Simulation summary

HSE06+BSE predicts that η-uranic oxide (+5.4% shear strain between [100] and [010]) (remark: doubtful) has a binding energy of the lowest Q = 0 exciton of 0.840 eV, an optical gap (lowest bright exciton) of 3.206 eV and a real part of the complex refractive index at 589 nm with excitonic effects of 2.462.
HSE06+BSE predicts that SeOCl₂ (Pca2₁) has a binding energy of the lowest Q = 0 exciton of 2.097 eV and an optical gap (lowest bright exciton) of 3.302 eV.
HSE06+BSE predicts that Rb₂TeCl₄Br₂ (I4/mmm) has a binding energy of the lowest Q = 0 exciton of 0.803 eV and an optical gap (lowest bright exciton) of 2.497 eV.
HSE06+BSE predicts that ilmenite lithium metaniobate has a binding energy of the lowest Q = 0 exciton of 0.995 eV, an optical gap (lowest bright exciton) of 4.509 eV and a real part of the complex refractive index at 589 nm with excitonic effects of 2.219. In the lab, LiNbO3 (R3c) shows a refractive index of 2.21 (at 1550 nm).
G0W0+BSE predicts that BN (Fmm2) (+3% shear strain between [100] and [010]) has a binding energy of the lowest Q = 0 exciton of 0.713 eV, an optical gap (lowest bright exciton) of 5.846 eV and a real part of the complex refractive index at 589 nm with excitonic effects of 2.088. In the lab, unstrained BN (hBN, P63/mmc) shows an exciton binding energy of 149 meV (single crystal, optical absorption and cathodoluminescence). In the lab, unstrained BN (phase not stated) shows a refractive index of 2.1 (long-wavelength electronic limit).
HSE06+BSE gives Na₂ScCl₅ (P4/mmm) a binding energy of the lowest Q = 0 exciton of 1.543 eV, an optical gap (lowest bright exciton) of 3.484 eV and a real part of the complex refractive index at 589 nm with excitonic effects of 1.810.
HSE06+BSE predicts that C3H9ClSi (P21/m) (at 4 GPa) has a binding energy of the lowest Q = 0 exciton of 1.465 eV and a real part of the complex refractive index at 589 nm with excitonic effects of 1.818.
HSE06+BSE predicts that anatase TiO2 (I41/amd) (-0.5% uniaxial strain along [100]) has a binding energy of the lowest Q = 0 exciton of 0.362 eV, an optical gap (lowest bright exciton) of 3.686 eV, a strong optical absorption onset E_onset at 10 μm⁻¹ of 3.539 eV, a reflectance R at λ = 589 nm of 19.17 % and a refractive index n (λ = 589 nm) of 2.558. Measurements on TiO2 (I41/amd) find an exciton binding of 0.18 eV (for the direct exciton, relative to the direct gap, at 20 K, by photoemission and ellipsometry, on an n-doped single crystal). Measurements on unstrained TiO2 (anatase, I41/amd) find a refractive index of 2.55 (visible).
HSE06+BSE predicts that 2H delafossite YCuO₂ has a binding energy of the lowest Q = 0 exciton of 1.075 eV, an optical gap (lowest bright exciton) of 3.481 eV and a real part of the complex refractive index at 589 nm with excitonic effects of 2.348.
HSE06+BSE predicts that dolomite-type MgCdC2O6 (R-3) has a binding energy of the lowest Q = 0 exciton of 2.293 eV, an optical gap (lowest bright exciton) of 5.362 eV and a real part of the complex refractive index at 589 nm with excitonic effects of 1.798.
HSE06+BSE predicts that SeO3 (Ama2) has a binding energy of the lowest Q = 0 exciton of 1.935 eV and an optical gap (lowest bright exciton) of 2.733 eV.
HSE06+BSE gives SrN₃Cl (P2₁/m) a binding energy of the lowest Q = 0 exciton of 2.745 eV and a real part of the complex refractive index at 589 nm with excitonic effects of 1.945.
HSE06+BSE gives elemental sulfur (P3₂21) (+0.75% uniaxial strain along [0001]) a binding energy of the lowest Q = 0 exciton of 0.787 eV, an optical gap (lowest bright exciton) of 2.949 eV and a real part of the complex refractive index at 589 nm with excitonic effects of 2.629. Experimentally, unstrained S (orthorhombic, Fddd) has a refractive index of 2.04 (at 589 nm).
HSE06+BSE predicts that Bi₃SbO₈ (P1̄) has a binding energy of the lowest Q = 0 exciton of 0.526 eV and an optical gap (lowest bright exciton) of 2.591 eV.
HSE06+BSE predicts that SrCaW₂O₈ (I4̄) has a binding energy of the lowest Q = 0 exciton of 1.736 eV, an optical gap (lowest bright exciton) of 4.582 eV and a real part of the complex refractive index at 589 nm with excitonic effects of 1.981.
HSE06+BSE gives AgAlSiS₄ (I4̄) a binding energy of the lowest Q = 0 exciton of 0.331 eV and a real part of the complex refractive index at 589 nm with excitonic effects of 2.477.
HSE06+BSE gives Si₂AsNO (P2₁) a binding energy of the lowest Q = 0 exciton of 0.505 eV, a reflectance R at λ = 589 nm of 19.92 % and a refractive index n (λ = 589 nm) of 2.612.
HSE06+BSE predicts that C₅H₃ClN₂O₂ (P1) (at 2 GPa) has a binding energy of the lowest Q = 0 exciton of 2.660 eV and an optical gap (lowest bright exciton) of 2.668 eV.
HSE06+BSE gives carbon bisulfide (Cmce) (at 1 GPa) a binding energy of the lowest Q = 0 exciton of 2.143 eV.
HSE06+BSE predicts that SiO2 (Ibam) (-1.2% uniaxial strain along [100]) has a binding energy of the lowest Q = 0 exciton of 1.141 eV and a real part of the complex refractive index at 589 nm with excitonic effects of 1.599. In the lab, unstrained SiO2 (quartz) shows a refractive index of 1.544 (at 589 nm, single tabulated index). In the lab, unstrained SiO2 (α-quartz, P3121) shows an exciton binding energy of 0.6 eV (single crystal, approximate, absorption edge minus first exciton peak).
HSE06+BSE gives monochlorogermane (Cmc2₁) a binding energy of the lowest Q = 0 exciton of 1.549 eV, an optical gap (lowest bright exciton) of 4.730 eV and a real part of the complex refractive index at 589 nm with excitonic effects of 1.802.
HSE06+BSE gives zinc hexafluorostannate (R3̄) (+3% biaxial strain in the (0001) plane, other dimensions held) a binding energy of the lowest Q = 0 exciton of 1.239 eV and a real part of the complex refractive index at 589 nm with excitonic effects of 1.535.